Computed values

| Compound | Space group | Case | Theory | Remark | Result | experimental value |
|---|---|---|---|---|---|---|
| hexagonal elpasolite Cs2NaCrF6 | - | - | r²SCAN+U | - | theoretical density 4.46 g/cm3; energy relative to competing phases -42 meV/atom | - |
| Ca1 Cl2 Hg1 O1 | C2/m, #12 | - | r²SCAN+rVV10 | - | shear modulus G 12.9 GPa; E-modulus 34.2 GPa | - |
| Mo1 Si1 Tc2 | Fm-3m, #225 | - | linear response in PBEsol | - | λe-ph 0.54 | - |
| In1 O3 Sc1 | R32, #155 | (0001) plane strained biaxially by +1% | PW91 | - | computed Eg 2.81 eV | - |
| Ca1 Ge1 | Cmcm, #63 | - | r²SCAN | - | theoretical density 3.80 g/cm3; energy relative to competing phases -55 meV/atom; E_coh 3.74 eV per atom; total DOS at the Fermi energy 0.34 per eV per atom | - |
| β-HgS | F-43m, #216 | - | PET-OMAD-S (machine-learned potential) | - | modulus of rigidity (Hill average) 14.14 GPa; E_Hill 39.27 GPa; c11 67.61 GPa; c12 53.82 GPa; c44 22.79 GPa; maximum zone-centre phonon frequency ω_max of the modelled cell 269.2 cm⁻¹ | C11 81.3 GPa (cubic), C12 62.2 GPa (β, 300 K), C44 26.4 GPa (cubic) |
| K1 Nb1 Se2 | P63mc, #186 | - | r²SCAN+rVV10 | - | theoretical density 5.34 g/cm3; energy relative to competing phases 10 meV/atom; E_coh 4.47 eV per atom | - |
| Cr1 F6 K1 Mn1 | F-43m, #216 | - | r²SCAN+U fit to orders | - | spin-wave bandwidth (total-energy mapping method) 29 meV; Curie–Weiss temperature ΘCW from exchange parameters fitted to magnetic orderings 88 K; spin wave stiffness coefficient from exchange constants fitted to spin configurations 30 meV Å² | Cr1 F6 K1 Mn1 (tetragonal): Curie-Weiss temperature -20.6 K |
| Ba1 Pd1 | Cmcm, #63 | - | PET-OMAD-S (machine-learned potential) | - | formation energy from the elements -0.48 eV per atom | - |
| W2 Zr1 | Fd-3m, #227 | - | PET-OMat-S (machine-learned potential) | - | wavenumber of the lowest-lying optical phonon at the Brillouin zone centre (negative if imaginary) 134.5 cm⁻¹ | - |
| F7 Tc1 V1 | P4/m, #83 | - | r²SCAN+U | - | magnetization M 0.00 Bohr magnetons per atom | - |
| Al1 Ge1 La1 | I41md, #109 | - | r²SCAN+rVV10 | - | magnetization M 0.00 Bohr magnetons per atom | - |
| Co1 Na1 O6 Y2 | P21/c, #14 | - | PBE | - | theoretical density 5.06 g/cm3; E_coh 5.57 eV per atom; total DOS at the Fermi energy 0.63 per eV per atom | - |
| Ca1 Cs2 Po4 Sn1 | I-42m, #121 | - | r²SCAN+rVV10 | - | incompressibility 16 GPa | - |
| Br1 La3 O4 | Cm, #8 | - | r²SCAN | - | atomic volume 19.8 Å3/atom | - |
| B6 Mo2 V1 | R-3m, #166 | - | PBEsol | - | incompressibility 311 GPa | - |
| B3 La1 Mg1 Si1 | I4/mmm, #139 | - | r²SCAN | - | formation energy from the elements -0.56 eV per atom | - |
| zinc-blende ZnSe | F-43m | at 0.5 GPa | GW (G0W0 from PBEsol) | - | computed Eg 2.37 eV | ZnSe (F-43m) at ambient pressure: band gap 2.58 eV (298 K) |
| B2 Ga2 K2 O7 | P321, #150 | gap: G0W0 | the Bethe-Salpeter equation (on r²SCAN's bands) | - | BSE binding energy of the lowest singlet exciton 0.928 eV; energy offset ΔE of the lowest optically bright exciton from the lowest singlet state 0.000 meV; energy of the first non-dark singlet exciton relative to the lowest singlet 0.000 meV; total oscillator strength f_tot of the first bright exciton 0.22 per nm³; polarization-maximized oscillator strength of the lowest bright excitonic transition 0.3 per nm³; E(S1) − E(T1) 278.1 meV | - |
| tetragonal BaCu2S2 | - | (001) plane strained biaxially by +1% | PBEsol | - | wavenumber of the lowest-lying optical phonon at the Brillouin zone centre (negative if imaginary) 75.08 cm⁻¹; lattice thermal conductivity at 300 K, averaged over x, y and z 1.612 W/(m·K); κL (⊥ c, 300 K) 1.715 W/(m·K); κph ∥ c at 300 K 1.407 W/(m·K); average lattice thermal conductivity of the isotopically pure crystal at 300 K 1.616 W/(m·K) | unstrained BaCu2S2 (I4/mmm): thermal conductivity 0.86 W/(m K) (polycrystal, 295 K, laser flash), thermal conductivity 0.6 W/(m K) (polycrystal, 295 K, total thermal conductivity) |
| shandite-type Ni3Sn2S2 | R-3m, #166 | uniaxially strained by -2.4% along [0001] | PBEsol | - | computed Eg 0.00 eV | unstrained Ni3Sn2S2 (R-3m): band gap 0 eV (metallic, no gap) |
| hcp Y | P63/mmc, #194 | - | PW91 | - | N(E) within ~0.2 eV of EF 1.951 states/eV per atom; mean Fermi velocity ⟨vF⟩ 2.579 10⁵ m/s | - |
| Al4 Au3 Ge1 Li1 | Imm2, #44 | - | PBEsol | - | computed Eg 0.00 eV | - |
| Bi2 Li3 Na1 | P63/mmc, #194 | - | HSE06 | - | computed Eg 0.00 eV | - |
| Pr4Cu2O7 | C2/m | - | r²SCAN | 4f moments left out | magnetization M 0.00 Bohr magnetons per atom | - |
| Ag1 Co1 Na3 O4 | P1, #1 | - | r²SCAN | - | computed Eg 0.73 eV | - |
| Sr4IrPt3 | P63/mmc | - | r²SCAN+rVV10 | - | magnetization M 0.00 Bohr magnetons per atom | - |
| ScInAl2N4 | R3m | - | PBEsol | - | electron effective mass m* 0.56 m_e | - |
| ZnTeO4 | P2/c | - | HSE06 | - | computed Eg 2.92 eV | - |
| C1 Cr2 N1 Nb2 | P4mm, #99 | ε = +3% along [100], all other strain components zero | PBE | - | N(E) within ~0.2 eV of EF 0.463 states/eV per atom; E_strained − E_unstrained 15.65 meV/atom; uniaxial stress (tension positive) 13.86 GPa | - |
| double perovskite Sr2YTaO6 | - | - | r²SCAN | - | magnetization M 0.00 Bohr magnetons per atom | - |
| Li2NiF4 | I4/mmm | - | derived from harmonic phonons (r²SCAN+U, with PBE+U's Born charges) | - | harmonic volumetric heat capacity at 298 K (r2SCAN+U) 3.55 MJ/(m³·K) | - |